Mg3Pd4Al2 (P-3m1) was studied in HSE06, where its density of electronic states g(E) within roughly 0.2 eV on either side of the Fermi level equals 0.303 states/eV per atom. ZnV2S4 (Ima2) was studied in r2SCAN, where its electric field gradient Vzz at Zn equals 3.57 ×10²¹ V/m², its (Vxx − Vyy)/Vzz at the Zn site equals 0.57, its Zn NQCC (absolute value) equals 10.5 MHz and its highest-frequency Zn NQR line equals 2.99 MHz. Within r2SCAN+rVV10, Pt2Cu (C2/m) is found to have a V/N of 14.0 Å³ per atom. Within r2SCAN, La3Pd4Sn4 (Immm) is found to have an electric field gradient Vzz at Sn of 7.79 ×10²¹ V/m² and a (Vxx − Vyy)/Vzz at the Sn site of 0.37. In the lab, C10H22MnN4O16P4 (P-1) shows a volume of 9.59 Å³/atom (291 K, diffraction). Within vdW-DF-C09, C10H22MnN4O16P4 (P-1) is found to have a V/N of 8.8 Å³ per atom. Within r2SCAN, Ba8Mg2Ag (C2/m) is found to have an elastic constant C44 of 6.8 GPa, an elastic constant C55 of 5.0 GPa, an elastic constant C66 of 9.2 GPa, an elastic constant C15 of -1.8 GPa, an elastic constant C25 of 0.5 GPa and an elastic constant C35 of -1.5 GPa. Mg3Te2S (Cc) was studied in r2SCAN, where its formation energy from the elements equals -1.24 eV per atom. TiMoGaC (P-6m2) was studied in r2SCAN, where its interband contribution to ε2 at 0.5 eV equals 50, its interband contribution to ε2 at 0.75 eV equals 34, its interband contribution to ε2 at 1 eV equals 23, its interband contribution to ε2 at 1.25 eV equals 31, its interband contribution to ε2 at 1.5 eV equals 21 and its interband contribution to ε2 at 2 eV equals 18.